Calculated properties

## AlNi₂Ce (space group P6₃/mmc, no. 194)
r²SCAN results
density: 7.07 g/cm³
energy above competing phases: 41 meV/atom
cohesive energy: 4.71 eV/atom
states at Fermi level: 0.76 per eV per atom

## PdZn₂F₈ (space group C2/m, no. 12)
HSE results
calculated band gap: 3.72 eV

## non-crystalline Si₀.₆₄La₀.₂₉Ti₀.₀₇Ox
r²SCAN results
remark: a learned potential made the glass
formation energy: -3.169 eV/atom

## cobalt triantimonide skutterudite
r²SCAN+D4 results
lattice constant a: 9.020 Å
expt.: a = 9.039 Å (skutterudite, 298 K)

## lanthanum dititanate (La₂Ti₂O₇) (space group P2₁, no. 4), H interstitial defect
HSE results
emission width at 300 K (hole capture at charge 0): 0.70 eV

## BiCdP (space group I2₁2₁2₁, no. 24)
r²SCAN results
formation energy: 0.00 eV/atom

## W (110)/Pd₂Si (112̄1)
r²SCAN+rVV10 results
work of separation: 4.04 J/m²
work of adhesion (at most twice the metal's surface energy): 4.04 J/m²
contact angle: 88 degrees
spacing: 1.96 Å

## AlCa₄ (space group Ibam, no. 72)
r²SCAN results
electrons per atom (filled shells, Al 3p): 3.3
band centre from the Fermi level (filled shells, Al 3p): -1.32 eV

## GaZn₃AgS₅ (space group P1, no. 1), N on the S site, position 1a, x/a = 0.14, y/b = 0.52, z/c = 0.61
r²SCAN with HSE06 band edges results
remark: further charges may be stable
zero phonon line (electron capture at charge 0): 2.48 eV
relaxation energy (electron capture at charge 0): 0.23 eV
mean phonon energy (electron capture at charge 0): 32 meV
lower bound on the Huang Rhys factor (electron capture at charge 0): 7.1
classical barrier to nonradiative capture (electron capture at charge 0): 5.63 eV
emission peak if radiative (electron capture at charge 0): 2.25 eV

## CdInSbTe (space group R3m), electrons
r²SCAN + SOC results
remark: The undoped crystal's own electrons and holes change the coefficient by 10 μV/K or more up to 10¹⁸ per cm³ at 900 K, and the second set's often at heavier doping and lower temperature too. Those values hang on the gap, and on giving electrons and holes the same relaxation time. r2SCAN usually makes a gap too narrow. HSE06 gives these bands a gap of 0.55 eV
Seebeck coefficient at 900 K (doping 1e+18 per cm³): -183 μV/K
Seebeck coefficient at 900 K (doping 1e+19 per cm³): -125 μV/K

## amorphous Co78Si11Zr11
r²SCAN results
remark: a learned potential made the glass
harmonic heat capacity (500 K): 0.409 J/(g K)
harmonic heat capacity (600 K): 0.413 J/(g K)

## C₁₆H₁₄BN₆Tl (space group P2₁, no. 4)
r²SCAN + SOC results
r2SCAN gap with the coupling: 3.25 eV

## IrNi (space group C2/m, no. 12)
r²SCAN results
states at the Fermi level: 1.09 per eV per atom

## monocalcium aluminate (CaAl₂O₄) (space group P2₁/m, no. 11)
r²SCAN results
strongest Raman line: 450 cm-1
strongest Raman line percent of area: 16
strongest Raman line efficiency: 8.9 ×10⁻⁹ per cm per sr
total Raman efficiency: 56 ×10⁻⁹ per cm per sr
mean electronic permittivity: 3.08

## Cs5RbH6 (space group C2/m)
r²SCAN+rVV10 shifted to the HSE06 gap results
onset of direct absorption at 1 per μm: 3.29 eV
calculated onset above band gap: 0.02 eV
onset of direct absorption at 10 per μm: 3.98 eV
direct absorption at 589 nm: 0.00 per μm
efficiency of an ideal solar cell 0.5 μm thick by direct absorption: 2.3 %

## ordered In₀.₇₅Al₀.₂₅N (space group Cm, no. 8), holes
HSE06 + SOC results
highest power factor over relaxation time (300 K): 12 ×10¹⁰ W/(m K² s)
highest power factor over relaxation time (600 K): 35 ×10¹⁰ W/(m K² s)
highest power factor over relaxation time (900 K): 57 ×10¹⁰ W/(m K² s)

## Co₄Fe₃Cr (space group R3̄m, no. 166)
r²SCAN results
volume: 11.5 Å³/atom

## cubic LaAlO₃ (110)/SiC (110) (F4̄3m)
r²SCAN+rVV10 with HSE06 band edges results
valence offset (film less substrate): -2.81 eV
conduction offset (film less substrate): -0.16 eV

## Nb₅S₂ (space group C2/c, no. 15)
r²SCAN results
reflectance (450 nm): 56 %
reflectance (550 nm): 57 %
reflectance (633 nm): 58 %
reflectance (650 nm): 58 %

## MgBaC₂O₆ (space group R3̄, no. 148)
HSE results
formation energy: -2.25 eV/atom
expt.: MgBaC2O6 (R-3c): formation enthalpy = -2351 kJ/mol, or -2.437 eV/atom (298.15 K, temperature dependence of the solubility product)

## ScTm₂Tl₃Te₆ (space group C2/m, no. 12)
r²SCAN+rVV10 results
electron effective mass: 0.71 m_e

## Fd-3m LaRu2(100) on F-43m ZnS(100), fit 2
r²SCAN+rVV10 with HSE06 band edges results
remark: this method failed a lab check: a barrier's change between two metals on one substrate
electron barrier: 1.52 eV
hole barrier: 1.88 eV

## IrNb₁₄Ti (space group Cmmm, no. 65)
r²SCAN results
plasma frequency: 5.25 eV
rms Fermi velocity: 4.01 ×10⁵ m/s
resistivity times mean free path: 7.85 ×10⁻¹⁶ Ω m²
lowest plasma frequency: 4.28 eV
highest plasma frequency: 6.49 eV
resistivity times mean free path along best axis: 5.24 ×10⁻¹⁶ Ω m²

## AcPd4H6 (space group P1)
r²SCAN results
plasma frequency: 3.15 eV
rms Fermi velocity: 6.10 ×10⁵ m/s
resistivity times mean free path: 31.2 ×10⁻¹⁶ Ω m²
lowest plasma frequency: 2.66 eV
highest plasma frequency: 3.60 eV
resistivity times mean free path along best axis: 23.7 ×10⁻¹⁶ Ω m²